Simulation summary

[HSEsol] dipotassium monosulfide (#194): calculated min. direct gap = 3.17 eV, crystal density = 2.21 g/cc, energy above the convex hull of competing phases = 73 meV atom⁻¹ [observed: K2S (cubic, Fm-3m): density = 1.74 g/cm³ (298 K)]
[r2SCAN+U] V2BiKO6 (#107): calculated min. direct gap = 1.91 eV
[HSE] CsTaS3 (P63mc): calculated min. direct gap = 1.06 eV
[HSE] TlBCl4 (#88): calculated min. direct gap = 5.35 eV
[HSE] wurtzite cadmium(II) selenide (#186): calculated min. direct gap = 1.58 eV [observed: band gap = 1.73 eV (bulk)]
[PBE0] barium fluosilicate (#216): calculated min. direct gap = 10.77 eV, crystal density = 3.59 g/cc, energy above the convex hull of competing phases = 28 meV atom⁻¹ [observed: BaSiF6 (rhombohedral, R-3m): density = 4.29 g/cm³]
[HSE] rubidium lead trichloride (#62): calculated min. direct gap = 4.99 eV
[HSE] behierite (tantalum orthoborate): calculated min. direct gap = 5.30 eV, crystal density = 8.05 g/cc, energy above the convex hull of competing phases = -61 meV atom⁻¹ [observed: density = 7.86 g/cm³ (behierite)]
[HSE] B1 magnesium monosulfide: calculated min. direct gap = 4.82 eV
[HSE] tellurium(IV) oxide (#19): calculated min. direct gap = 4.44 eV [observed: TeO2 (alpha-TeO2 (paratellurite), P41212): smallest direct gap = 3.79 eV (powder, diffuse reflectance spectroscopy)]
[HSE] AgTe2I (#14): calculated min. direct gap = 1.72 eV
[r²SCAN] SnAuCs2 (#216), no spin: calculated min. direct gap = 1.27 eV